Simulation summary

Crystal & Symmetry & System & Theory & Remark & Result & experiment \\
\hline
ZrTeS & R3m, rhombohedral & - & r2SCAN+rVV10 & - & ΔH$_{f}$ -1.41 eV per atom & - \\
ScSbPo3 & R3m & - & HSE06+D3 & - & ΔH$_{f}$ -0.58 eV per atom & - \\
MgMo$_{2}$O$_{4}$ & Fd$\bar{3}$m, cubic & - & r2SCAN meta-GGA & - & largest atom-resolved magnetic moment 1.46 μB; volume magnetization μ$_{0M}$ 0.00 T; FM stabilisation energy against the most favourable competing order -474 meV per magnetic atom & - \\
Ba$_{6}$Zn$_{5}$Ga & Cmmm, orthorhombic & - & r2SCAN meta-GGA & - & Ba 5d partial density of states at the Fermi level per eV per Ba atom 0.75; Zn 3d partial density of states at the Fermi level per eV per Zn atom 0.004; Ga 4s partial density of states at the Fermi level per eV per Ga atom 0.044; Ga 4p partial density of states at the Fermi level per eV per Ga atom 0.84 & - \\
MgTaPtAu & P4mm & 3 + 3 superlattice & GGA-PBEsol & - & ΔH$_{f}$ -0.52 eV per atom & - \\
CaCuHg$_{2}$F$_{8}$ & P$\bar{1}$, triclinic & - & r2SCAN meta-GGA & - & hole effective density of states (Nv) at 300 K 9.5e+20 cm^-3; energy separation to the next valence band of the same spin 0.35 eV; depth of the opposite-spin valence-band top below the VBM 0.24 eV & - \\
ordered ScIn$_{0.75}$Ga$_{0.25}$ & P4/mmm, tetragonal & - & r2SCAN meta-GGA & - & 3d-projected electron count per Sc site in the occupied bands 1.9; barycentre of the filled part of the Sc 3d band referenced to the Fermi energy -1.53 eV; 5s-projected electron count per In site in the occupied bands 1.1; barycentre of the filled part of the In 5s band referenced to the Fermi energy -5.93 eV; 5p-projected electron count per In site in the occupied bands 2.4; barycentre of the filled part of the In 5p band referenced to the Fermi energy -2.58 eV & - \\
CsYCdSe$_{3}$ & Cmcm, orthorhombic & - & r2SCAN+rVV10 & - & mean Cs on-site force constant 26 N/m; mean Y on-site force constant 104 N/m; mean Cd on-site force constant 106 N/m; mean Se on-site force constant 94 N/m & - \\
YTi2 & Cmcm & - & r2SCAN meta-GGA & The state that began with all its spins parallel has lost its moments, and lies 20 meV per spin above this order in r2SCAN, which is far less than parallel spins do in the model. So its spins don't follow the model, and none of these values can be relied on & paramagnetic Curie temperature θ$_{p}$ -396 K & - \\
SrGeSe$_{2}$ & Pmc2$_{1}$, orthorhombic & - & r2SCAN and r2SCAN+rVV10 & signs depend on the cell's orientation & EO coefficient r51 4.92 pm/V; EO coefficient r33 4.08 pm/V; EO coefficient r13 1.84 pm/V; EO coefficient r42 0.73 pm/V; EO coefficient r23 -0.25 pm/V & - \\
CsCl-type CaPd & Pm-3m & Ca migration by the interstitial mechanism, path: the easiest & r2SCAN on a learned potential's paths & - & diffusion barrier 0.26 eV & - \\
KIn(SeO3)2 & Pnma & at 300 K & r2SCAN meta-GGA & - & median phonon group velocity (heat-carrying modes, minimum-κ direction) 1.5 km s⁻¹; median relaxation time of heat-carrying phonons along the lowest-κ direction 11 ps & - \\
Sr$_{3}$Ca$_{4}$Ag$_{4}$ & Immm, orthorhombic & - & r2SCAN meta-GGA & - & 4d-projected electron count per Ag site in the occupied bands 9.9; barycentre of the filled part of the Ag 4d band referenced to the Fermi energy -5.01 eV & - \\
ordered Hf$_{0.5}$Zr$_{1.5}$SnN & P3m1, trigonal & - & GGA-PBEsol & doubtful & D(E) averaged from about 0.4 eV below to about 0.4 eV above E$_{F}$ 0.469 states/eV per atom & - \\
Pm-3n V3Sb(111) on R-3m Bi3Se4(0001) & - & - & r2SCAN+rVV10 & - & work of separation 2.97 J/m²; shortest nearest-neighbor distance across the interface 2.39 angstrom; CPD -0.774 eV & - \\
InAl3N4 & Pmn21 & (010) surface & r2SCAN meta-GGA & - & surface energy 1.96 J/m² & - \\
MgNb2Ru3 & P4/mmm & - & r2SCAN meta-GGA & - & intensity reflection coefficient at 450 nm 59 %; intensity reflection coefficient at 550 nm 58 %; intensity reflection coefficient at 633 nm 56 %; intensity reflection coefficient at 650 nm 56 % & - \\
Sr$_{3}$CrTi$_{2}$O$_{9}$ & C2/m, monoclinic & - & r2SCAN+U & - & m*$_{DOS}$ (electrons) 2.0 m_0; effective density of states in the conduction band at 300 K 7.2e+19 cm^-3; splitting between the lowest CB and the next like-spin CB 1.24 eV; valence-band hole effective mass 4.2 m_0; hole DOS effective mass 5.6 m_0; hole effective density of states (Nv) at 300 K 3.3e+20 cm^-3 & - \\
ordered Zn$_{0.5}$Cd$_{0.5}$S$_{0.25}$Te$_{0.75}$ & C2, monoclinic & - & r2SCAN+D4+SOC & - & volume 28.7 Å³ per atom & - \\
ordered W$_{0.25}$Mo$_{0.75}$S$_{2}$ & P$\bar{6}$m2, hexagonal & temperature: 300 K & r2SCAN+rVV10 & - & 50% quantile of the κ$_{L}$-weighted phonon frequency distribution 108 1/cm; 90% quantile of the κ$_{L}$-weighted phonon frequency distribution 159 1/cm & - \\
Ag$_{2}$BiS$_{3}$ & P$\bar{1}$, triclinic & - & r2SCAN meta-GGA & - & EFG V$_{zz}$ (Bi) -9.55 ×10²¹ V/m²; asymmetry parameter η of the Bi EFG tensor 0.27; Bi quadrupolar coupling constant C$_{Q}$ (absolute value) 97.4 MHz; highest NQR transition frequency for Bi 16.1 MHz & - \\
CaMnRhGe$_{2}$ & I$\bar{4}$m2, tetragonal & - & HSE06 hybrid DFT & - & calculated E$_{g}$ 0.00 eV & - \\
As$_{2}$Te$_{3}$(001) covered by TmIn$_{3}$(110) & - & - & r2SCAN+rVV10 & - & shortest nearest-neighbor distance across the interface 2.70 angstrom; potential step due to the interface dipole -0.782 eV & - \\
Y$_{4}$Cu$_{3}$Sb$_{8}$ & I$\bar{4}$2m, tetragonal & - & r2SCAN meta-GGA & - & Y 4d partial density of states at the Fermi level per eV per Y atom 0.23; Cu 3d partial density of states at the Fermi level per eV per Cu atom 0.093; Sb 5s partial density of states at the Fermi level per eV per Sb atom 0.028; Sb 5p partial density of states at the Fermi level per eV per Sb atom 0.32 & - \\
BaPdPtSn$_{2}$ & P4/nmm, tetragonal & - & r2SCAN meta-GGA & - & imaginary part of the interband dielectric function at 3 eV 6.2; imaginary part of the interband dielectric function at 5 eV 7.4 & - \\
MnGa2S4 & I-4 & - & r2SCAN meta-GGA & - & direction-averaged CLTE at 300 K (full QHA with r2SCAN) 7.3 ×10⁻⁶ K⁻¹; percentage of the positive CTE contribution offset by negative-Grüneisen modes at 300 K (r2SCAN) 3 % & - \\
HfS$_{3}$ & P2$_{1}$/m, monoclinic & +0.5% axial strain in the [010] direction & HSE06+D3 & - & cell length a 5.074 angstrom; unit-cell edge length b 3.595 angstrom; unit cell dimension c 9.112 angstrom; mass per unit volume 5.526 g/cm³; mean nearest-neighbor separation 2.314 angstrom; shortest Hf nearest-neighbour distance 2.573 angstrom & HfS3 (monoclinic ZrSe3-type, P21/m): a = 5.114, b = 3.608, c = 8.974 Å (powder XRD, on the paper's own axes); unstrained HfS3 (P21/m): density 5.7 g/cm³ \\
NiPtCuIn & F-43m & - & r2SCAN meta-GGA & - & ΔH$_{f}$ -0.20 eV per atom & - \\
I41/amd HfSiO4(101) on F-43m GaN(110) & - & - & r2SCAN+rVV10 with HSE06 band edges & - & band offset VBM(HfSiO$_{4}$) − VBM(GaN) -2.30 eV; band offset CBM(HfSiO$_{4}$) − CBM(GaN) 1.99 eV & - \\
AgCu$_{2}$In$_{5}$ & Cm, monoclinic & biaxially strained by -0.8% in the (001) plane & HSE06 hybrid DFT & doubtful: the k-mesh, or the interpolation on it, may be too coarse & D(E) averaged from about 0.2 eV below to about 0.2 eV above E$_{F}$ 0.287 states/eV per atom & - \\
Tl$_{3}$BSeS$_{2}$ & P2$_{1}$/m, monoclinic & - & r2SCAN+rVV10 & - & ΔH$_{f}$ -0.47 eV per atom & - \\
Li2SnF6 & P-31m & - & PET-MAD-S 1.6 (machine-learned potential) & - & ΔH$_{f}$ -3.01 eV per atom & - \\